First-principles data

With r²SCAN with HSE06 band edges, we obtain for the Cl_O defect in WLu₂O₆ [No. 19] (4a (0.18, 0.64, 0.82), allowed μ_i giving the lowest defect ΔH_f) a formation energy in the +1 charge state with the Fermi level at the valence band maximum of -2.12 eV and a formation energy in the 0 charge state with the Fermi level at the valence band maximum of 1.79 eV. With r²SCAN+rVV10, we obtain for a tetragonal AlInAs₂ (001) [zincblende (100)]/cubic GaAs (100) heterostructure, coincidence cell 2 (remark: not checked against measurements) a band offset VBM(AlInAs₂) − VBM(GaAs) of -0.17 eV and a band offset CBM(AlInAs₂) − CBM(GaAs) of 0.04 eV. Calculations on m-VLaO₄ with rVV10 yield a formation enthalpy of -3.23 eV atom⁻¹. With BLYP, we obtain for rock-salt BaO [Fm-3m] a static dielectric constant κ of 94.8. Measurements on it find a static permittivity of 34 (dielectric measurement up to radio frequencies). With r²SCAN+SOC, we obtain for Y₄AsP₂Se [No. 10] an average volume per atom of 23.6 Å^3/atom. With DFT (r2SCAN), we obtain for Ru₁₉Tb₅P₁₂ [No. 189] a partial DOS of Tb 5d states at E_F per eV and Tb atom of 0.36, a partial DOS of Ru 4d states at E_F per eV and Ru atom of 0.57 and a partial DOS of P 3p states at E_F per eV and P atom of 0.12. Calculations on Sn and Zn on each other's sites in BaZn2Sn2 [P4/nmm] (charge: 0) with DFT (r2SCAN) yield a formation energy of a close antisite pair of 0.66 eV. With r²SCAN+SOC, we obtain for hole carriers in WSe₂ [No. 186] (remark: The undoped crystal's own electrons and holes change the coefficient by 10 μV/K or more up to 10¹⁸ per cm³ at 900 K, and the second set's often at heavier doping and lower temperature too. Those values hang on the gap, and on giving electrons and holes the same relaxation time. r2SCAN usually makes a gap too narrow. HSE06 gives these bands a gap of 1.46 eV) a S (600 K, doping 1e+18 cm⁻³) of 603 uV/K, a S (600 K, doping 1e+19 cm⁻³) of 406 uV/K, a S (600 K, doping 1e+20 cm⁻³) of 222 uV/K and a S (600 K, doping 1e+21 cm⁻³) of 75 uV/K.